Task: estimate the HISS result for Pd2SbTi in P4/mmm.
Answer: lowest q = 0 optical phonon frequency ν_opt (minus sign if imaginary) 60.32 cm-1

Q: What does DFT-HSE06 give for ordered VW0.5Mo0.5 in Fm-3m (3 GPa)?
A: The lowest q = 0 optical phonon frequency ν_opt (minus sign if imaginary) is 189.0 cm-1.

Task: estimate the DFT-HSE06 result for ordered Cd0.625Hg0.375S in P3m1 ((0001) biaxial strain, ε = -1%).
Answer: lowest q = 0 optical phonon frequency ν_opt (minus sign if imaginary) 17.06 cm-1

Q: What does DFT-PBEsol give for ordered Zr0.5Ti0.5PdCuAl in P-4m2?
A: The lowest q = 0 optical phonon frequency ν_opt (minus sign if imaginary) is 42.86 cm-1, the basal-plane ρe-ph at 300 K is 48.77 uOhm cm, the phonon-limited resistivity along the c axis at 300 K is 53.57 uOhm cm, the total EPC strength λ is 0.447 and the conduction-electron mean free path at 300 K is 3.992 nm.

Q: What does DFT-HSE06 give for GaNi in Cmcm (keeping the NbGa lattice)?
A: The lowest q = 0 optical phonon frequency ν_opt (minus sign if imaginary) is 45.87 cm-1.

Q: What does DFT-PBEsol give for BeFH in I212121 ((100) biaxial strain, ε = -1%)?
A: The lowest q = 0 optical phonon frequency ν_opt (minus sign if imaginary) is 127.5 cm-1, the direction-averaged optical dielectric constant is 2.183 and the isotropically averaged refractive index n(λ → ∞) is 1.478.

Q: What does DFT-PBEsol give for Ti4Ta4SiGe3 in Amm2 (+2.4% biaxial strain in the (100) plane)?
A: The lowest q = 0 optical phonon frequency ν_opt (minus sign if imaginary) is -49.04 cm-1.

Task: estimate the DFT-r2SCAN result for ordered Cs0.5Rb0.5LiHgS2 in Cmm2.
Answer: lowest q = 0 optical phonon frequency ν_opt (minus sign if imaginary) 32.70 cm-1, direction-averaged optical dielectric constant 4.061 and isotropically averaged refractive index n(λ → ∞) 2.015

Task: estimate the DFT-PBEsol result for BaGa2PtZn in I-4m2.
Answer: lowest q = 0 optical phonon frequency ν_opt (minus sign if imaginary) -29.18 cm-1

Task: estimate the DFT-HSE06 result for CuRhW2 in I4/mmm.
Answer: lowest q = 0 optical phonon frequency ν_opt (minus sign if imaginary) 109.2 cm-1

Q: What does PET-MAD-S 1.6+D3(BJ) (machine-learned potential) give for CsI3K2 in P-3m1?
A: The lowest q = 0 optical phonon frequency ν_opt (minus sign if imaginary) is 41.86 cm-1.

Task: estimate the DFT-PBEsol result for LiH in R3m.
Answer: lowest q = 0 optical phonon frequency ν_opt (minus sign if imaginary) 214.8 cm-1, direction-averaged optical dielectric constant 4.365, isotropically averaged refractive index n(λ → ∞) 2.089 and ne − no 0.031
Experimentally, LiH (Fm-3m) has a refractive index of 1.9847 (at 589.2 nm, 298 K, prism refraction). Experimentally, LiH (NaCl type, Fm-3m) has an electronic permittivity of 3.6 (infrared reflectivity oscillator fit).

Task: estimate the DFT-PBEsol result for B33 NiTi in Cmcm (-1.5% biaxial strain in the (001) plane).
Answer: lowest q = 0 optical phonon frequency ν_opt (minus sign if imaginary) 157.9 cm-1

Task: estimate the DFT-HSE06 result for InGa3P2As2 in P3m1 (at 4 GPa).
Answer: lowest q = 0 optical phonon frequency ν_opt (minus sign if imaginary) 46.68 cm-1

Task: estimate the r2SCAN+D3(BJ) result for BNbO4 in F-43m (+2% biaxial strain in the (001) plane, other dimensions held).
Answer: lowest q = 0 optical phonon frequency ν_opt (minus sign if imaginary) 111.8 cm-1, direction-averaged optical dielectric constant 2.705, isotropically averaged refractive index n(λ → ∞) 1.645 and ne − no -0.014

Q: What does HSE03+SOC give for CsSnFBr2 in P21/m (at 6 GPa)?
A: The lowest q = 0 optical phonon frequency ν_opt (minus sign if imaginary) is 47.53 cm-1.

Q: What does rVV10 give for Hf2Zr2S3Se5 in P3m1?
A: The lowest q = 0 optical phonon frequency ν_opt (minus sign if imaginary) is 15.63 cm-1.

Task: estimate the PET-OMAD-S (machine-learned potential) result for CuIr2Ti in P4/mmm.
Answer: lowest q = 0 optical phonon frequency ν_opt (minus sign if imaginary) 122.3 cm-1

Q: What does MACE-MPA-0 (machine-learned potential) give for MgHg3S2Te2 in R3m (+2% biaxial strain in the (0001) plane, other dimensions held)?
A: The lowest q = 0 optical phonon frequency ν_opt (minus sign if imaginary) is 21.07 cm-1.

Q: What does DFT (LDA) give for tin sesquisulfide in C2/m?
A: The lowest q = 0 optical phonon frequency ν_opt (minus sign if imaginary) is 61.62 cm-1.

Q: What does DFT (LDA) give for high-pressure orthorhombic iron tetraphosphide?
A: The lowest q = 0 optical phonon frequency ν_opt (minus sign if imaginary) is 181.6 cm-1.

Task: estimate the vdW-DF-cx result for BrMgO6Tl in P312.
Answer: lowest q = 0 optical phonon frequency ν_opt (minus sign if imaginary) 46.78 cm-1

Task: estimate the DFT-r2SCAN result for wurtzite ZnTe in P63mc (+1.2% biaxial strain in the (10-10) plane).
Answer: lowest q = 0 optical phonon frequency ν_opt (minus sign if imaginary) 43.67 cm-1, direction-averaged optical dielectric constant 7.681 and isotropically averaged refractive index n(λ → ∞) 2.771
In experiments on unstrained ZnTe (F-43m), the electronic permittivity is 7.28 (300 K) and the refractive index is 2.79 (at 1064 nm).

Task: estimate the DFT-PBEsol result for B2Nb4SnTe in P-6m2 ([11-20] axis strained uniaxially by +2.4%).
Answer: lowest q = 0 optical phonon frequency ν_opt (minus sign if imaginary) 89.39 cm-1